DFT results

PbMnCl6 [C2/c] by r2SCAN+U+rVV10 → volume per atom 24.4 Å3/atom
Al5P2AsSb2 [#1] by HSE → volume per atom 24.1 Å3/atom
Ru-Ni compound Ru2Ni3 [#12] by GGA-PBEsol → volume per atom 11.8 Å3/atom
strontium calcium sulfide (Sr2CaS3) [#164] by HSE → volume per atom 26.0 Å3/atom
ScZrNi4Al2 [P-6m2] by HSE → volume per atom 14.4 Å3/atom
rhombohedral Al4C3 by revTPSS → volume per atom 11.5 Å3/atom [observed: volume 11.42 Å³/atom (diffraction)]
V-Rh compound VRh2 [#139] by MACE-MPA-0 (machine-learned potential) → volume per atom 13.9 Å3/atom
ZrAsSe [Immm] by r2SCAN+rVV10 → volume per atom 20.4 Å3/atom
La-Y-Rh-In compound LaYRh4In2 [#187] by r²SCAN → volume per atom 20.0 Å3/atom
Au-Cu compound Au7Cu [#69] by r²SCAN → volume per atom 16.9 Å3/atom
palladium telluride (PdTe2) [#164] by vdW-DF3-opt2 → volume per atom 24.6 Å3/atom [observed: volume 23.90 Å³/atom (113 K, diffraction)]
SrCaO2 [P4/mmm] by OFR2 → volume per atom 15.4 Å3/atom
cobalt chromium molybdenum oxide (CoCrMoO4) [#74] by r2SCAN+U → volume per atom 11.2 Å3/atom
Ba-Sr-Sn compound Ba2SrSn6 [#162] by r²SCAN → volume per atom 35.0 Å3/atom
yttrium rhodium boride (YRh2B2) [#139] by r²SCAN → volume per atom 13.7 Å3/atom
Nb8Rh23Al [P4/mmm] by r²SCAN → volume per atom 14.5 Å3/atom
Ga3Ba2Te6O16F5 [#127] by r²SCAN → volume per atom 14.7 Å3/atom
indium gallium phosphide (In3GaP4) [#38] by r²SCAN → volume per atom 24.3 Å3/atom
hafnium titanium telluride (HfTi2Te6) [#162], P-31m ordered phase, 67% dissimilar pairs by rev-vdW-DF2 → volume per atom 27.6 Å3/atom
C54 TiGe2 [Fddd], -1.5% uniaxial strain along [001] by PET-OMAD-S (machine-learned potential) → volume per atom 15.4 Å3/atom [observed: unstrained TiGe2 (Fddd): volume 15.97 Å³/atom (diffraction)]
lithium palladium fluoride (LiPdF6) [#148] by r²SCAN → volume per atom 11.6 Å3/atom
SnBa2OS3 [#71] by r²SCAN → volume per atom 24.3 Å3/atom
magnesium zinc sulfide (MgZn3S4) [#115] by GGA-PBEsol → volume per atom 20.0 Å3/atom
niobium gold tin boride (Nb4AuSnB2) [#187] by r²SCAN → volume per atom 15.9 Å3/atom
tungsten molybdenum nitride (WMo5N3) [#156], +3% isotropic strain within the (0001) plane by HSE → volume per atom 12.1 Å3/atom
IrTe2 [C2/m] by r²SCAN → volume per atom 24.3 Å3/atom [observed: IrTe2 (C2): volume 23.77 Å³/atom (100 K, diffraction)]
Sc-Zr-Ga compound Sc2ZrGa3 [#65] by r²SCAN → volume per atom 18.7 Å3/atom
indium hydride (In5H9) [#107] by rev-vdW-DF2 → volume per atom 16.6 Å3/atom
CsTaOCl4 [C2] by r2SCAN+rVV10 → volume per atom 25.6 Å3/atom
Y2GaAl4Si [Amm2], -0.75% biaxial strain in the (001) plane by PET-OMat-S (machine-learned potential) → volume per atom 19.1 Å3/atom
LiAu7Al2 [I4/mmm] by r²SCAN → volume per atom 17.6 Å3/atom
Fe-Pt-Ni compound Fe4Pt5Ni [#123], at a pressure of 3 GPa by EAM (force field) → volume per atom 12.6 Å3/atom